Crystal & Symmetry & System & experimental value & Method & Bulk modulus B_0 [GPa] \\
\hline
TiHfCN & #123 & - & - & r2SCAN & 269 \\
ThNiSi & I41md & - & - & r2SCAN & 128 \\
In2GaAsSb2 & #119 & - & - & PET-OMat-S (machine-learned potential) & 42 \\
NaCl-type lithium bromide & - & - & bulk modulus 23.8 GPa (NaCl structure, 298 K, adiabatic) & PBEsol & 29 \\
θ-Al2Cu & I4/mcm & at 3 GPa & Al2Cu (I4/mcm) at ambient pressure: bulk modulus 117 GPa (powder, equation of state fit) & PBEsol & 122 \\
FeSiO3 & Pnma & - & FeSiO3 (orthoferrosilite, Pbca): bulk modulus 100 GPa & r2SCAN & 272 \\
Ba2ScWO6 & #139 & - & - & r2SCAN+U & 161 \\
villiaumite (sodium fluoride) & - & - & bulk modulus 48 GPa (rocksalt, adiabatic) & LDA & 62 \\
TaV2B6 & #166 & - & - & PBEsol & 303 \\
Ru3Rh & #44 & - & - & PET-OMat-S (machine-learned potential) & 285 \\
ordered Zr0.5Ti1.5N & #38 & - & - & PBEsol & 208 \\
molybdenum (Mo) & - & pressurized to 2.5 GPa & Mo (bcc, Im-3m) at ambient pressure: bulk modulus 272.5 GPa & PET-OMAD-S (machine-learned potential) & 268 \\